Calculated properties

Task: estimate the r2SCAN result for B<sub>2</sub>CN [#38].
Answer: cell volume per atom 10.3 A^3/atom

Q: What does HISS give for TeY [#187]?
A: The cell volume per atom is 29.3 A^3/atom.
Experimentally, TeY (Fm-3m) has a volume of 28.57 Å³/atom (diffraction).

Task: estimate the PBEsol result for IrNi<sub>5</sub> [#189] ((0001) biaxial strain, ε = -1.5%).
Answer: cell volume per atom 10.9 A^3/atom

Q: What does HSE12s give for CaPZn [#12] (ε_[010] = +2%, uniaxial)?
A: The cell volume per atom is 21.7 A^3/atom.